DFT results

crystal  symmetry  case  experimental value  method  remark  result
Ca₄NiO₆  R3̄c, No. 167  antisite calcium on the nickel sublattice, atomic chemical potentials pinned by the products of host decomposition  -  r²SCAN with HSE06 band edges  further charges may be stable  defect formation energy at the valence band maximum (q = 0) 5.80 eV; defect formation energy at the valence band maximum (q = -1) 6.24 eV; defect formation energy at the valence band maximum (q = -2) 7.49 eV
BaLaI₄  C2/c, No. 15  -  -  r²SCAN+rVV10  -  reflection dip wavelength λ_dip 480 nm; dip reflectance 11 %
Bi₁₄O₁₆(SeO₄)₅  C2, No. 5  substitutional tin on the bismuth site, equilibrated with the material's decomposition phases, lattice site 4c (0.24, 0, 0.82)  -  r²SCAN with HSE06 band edges  -  defect formation energy at the valence band maximum (q = -1) 3.09 eV
Sm₂Ti₂O₅S₂  I4/mmm, No. 139  -  -  r2SCAN  -  splitting of the top two valence bands 0.00 eV
ZrSeTe  C2/m, No. 12  +1.6% strain applied along the [100] axis  -  vdW-DF-cx  -  computed electronic band gap 0.00 eV
SrCa₂Al₂Ge₂  Immm, No. 71  -  -  r2SCAN  -  C11 126 GPa; C12 15.9 GPa; C13 24.8 GPa; C22 82.0 GPa; C23 24.4 GPa; C33 114 GPa
Ce₅Hf₂O₁₂  C2/m, No. 12  -  -  r²SCAN+U  -  saturation magnetization 0.16 T; spin polarisation at the Fermi level 100 %
MgAg₂In₂  P3̄m1, No. 164  -  -  r2SCAN  -  Vzz(Mg) 2.26 ×10²¹ V/m²; magnesium electric field gradient (EFG) asymmetry parameter 0.00; abs(CQ) for Mg 10.9 MHz; frequency of the uppermost Mg NQR line 3.26 MHz; Vzz(Ag) -1.65 ×10²¹ V/m²; silver electric field gradient (EFG) asymmetry parameter 0.00
Au₅SiSb  P4/mmm, No. 123  -  -  vdW-DF2  -  mean density of states in a window of roughly ±0.2 eV centred on EF 0.283 states/eV per atom
B2 RuGa  Pm3̄m, No. 221  -  -  r2SCAN  -  area-weighted mean surface energy from the Wulff construction 1.93 J m⁻²; equilibrium morphology flatness 1; elongation of the equilibrium crystal shape 1; sphericity Ψ of the equilibrium particle shape 0.93; 5 nm particle formation energy -0.115 eV per atom
AgIr₂S₄  Fd3̄m, No. 227  Ir-193 Moessbauer spectrometry  -  r2SCAN  -  δIS (Ir, rel. to Ir metal) -0.33 mm/s
KC3O4N3  C2/m  electrons  -  HSE06 + SOC  -  maximum power factor per unit relaxation time (PF/τ) at 300 K 6.8 ×10¹⁰ W/(m K² s); maximum power factor per unit relaxation time (PF/τ) at 600 K 15 ×10¹⁰ W/(m K² s); maximum power factor per unit relaxation time (PF/τ) at 900 K 18 ×10¹⁰ W/(m K² s)
SnB₂O₃F₂  P31m, No. 157  nanosheet, 2 ML  bulk SnB2O3F2 (P31m): band gap 5.1 eV (powder, UV-vis reflectance)  HSE06  -  computed electronic band gap 0.16 eV
HfTaB2  Amm2  -  -  r2SCAN  -  C44 218 GPa; C55 213 GPa; C66 248 GPa
RaCdGe  P6₃/mmc, No. 194  -  -  r2SCAN  -  cell volume per atom 32.6 A^3/atom
Zn₃HgSe₄  Cm, No. 8  -  -  HSE06  -  computed Eg (direct) 1.464 eV
glassy Te₀.₇Ge₀.₁₅Se₀.₁₅  -  -  -  r²SCAN with HSE06's shift  a learned potential made the glass; this method failed a lab check: Tauc gap, between like materials  computed Tauc gap energy ET 0.712 eV
NaCa₂TaO₅  Immm, No. 71  -  -  PBEsol  -  formation energy per atom -2.80 eV per atom
ScRhZn₂  I4/mmm, No. 139  -  -  r2SCAN  -  unscreened plasma energy of the conduction electrons 5.38 eV; smallest principal value of unscreened ħω_p 4.43 eV; lowest volume plasmon energy Ep 14.17 eV; opaque-surface solar absorptance α_sol 47 %; visible light transmission (VLT) through a 10 nm film 19 %; width of the hyperbolic region 0.00 eV
Na₂CdO₂  C2/c, No. 15  neutral cadmium vacancy, under cadmium-rich conditions  -  r2SCAN  -  ΔEf 4.50 eV
NaRhS₂  R3̄m, No. 166  -  -  PBEsol+DMFT  -  largest paramagnetic-state d-shell local moment at long times 0.000 Bohr magnetons; maximum short-time (τ = 0) d-shell moment 1.157 Bohr magnetons
CsRb₂KH₄  P4/mmm, No. 123  under biaxial strain of -4.5% in the (001) plane, other dimensions fixed  -  PBEsol  without LO-TO splitting  ω_max(Γ) 753 cm^-1
Ca₃Ga₄C₆  P6/mmm, No. 191  -  -  r2SCAN  -  K0 93 GPa
Ca₂TiVO₆  P2₁/m, No. 11  -  -  r²SCAN+U  -  electron DOS effective mass 1.2 m_e; conduction-band effective DOS at 300 K 3.3e+19 per cm³; energy of the next same-spin conduction band above the lowest conduction band 0.06 eV; effective mass of a hole (m*h) 6.1 m_e; m*_DOS,h 9.9 m_e; valence band effective density of states Nv at 300 K 7.8e+20 per cm³
RbSrCrO₄  P2₁/m, No. 11  -  -  HSE06  -  highest Cr on-site moment magnitude within atom-centered spheres 0.77 Bohr magnetons
SrICl  P2₁/m, No. 11  -  -  r²SCAN shifted to the HSE06 gap + SOC  -  threshold energy for direct absorption of 1 per micrometer 5.25 eV; computed onset–gap separation (E_onset − E_gap) 0.16 eV; threshold energy for direct absorption of 10 per micrometer 5.62 eV; direct-transition absorption coefficient α(589 nm) 0.00 per μm; limiting efficiency of a 0.5-micrometre-thick solar cell based on the direct absorption spectrum 0.0 %
orthorhombic Y₂TiO₅  -  hydrogen at an interstitial site, Δμ at the growth limit of lowest defect ΔHf  -  r²SCAN with HSE06 band edges  -  E_form (EF at midgap) 0.59 eV
YbNiH₃  Pm3̄m, No. 221  -  -  r2SCAN  -  mean Yb Bader volume 14.4 Å^3; mean Ni Bader volume 12.1 Å^3; mean H Bader volume 5.3 Å^3
Ca₄Ni₃C₅  C2/m, No. 12  -  -  PBEsol+DMFT at 600 K with a fixed double counting  -  DMFT magnetic-ion character of the band-edge states (lesser of the two edge values, 0 if there is no gap or a broad band defines it) 0.00 %
GeSe₂  Fdd2, No. 43  hydrogen at an interstitial site  -  r²SCAN, against HSE06's band edges  relaxed again to a volume 10% larger than its try's  donor transition level below the conduction band minimum 1.04 eV; energy separation between the deepest defect level and the nearest band edge 1.04 eV; ΔE_form(H_i, q = +1) at the VBM 0.06 eV
Cu₂CdSiTe₂S₂  C2, No. 5  -  -  derived from HSE06, and from the study of doping limits (r²SCAN, against HSE06's band edges)  -  energy span from the hole-doping limit to the electron-doping limit 0.74 eV
Dion–Jacobson layered perovskite CsBa₂Nb₃O₁₀  -  -  -  r2SCAN  -  energy above the convex hull 0.0 meV per atom; E_coh 6.33 eV per atom; D_calc 5.63 g/cm3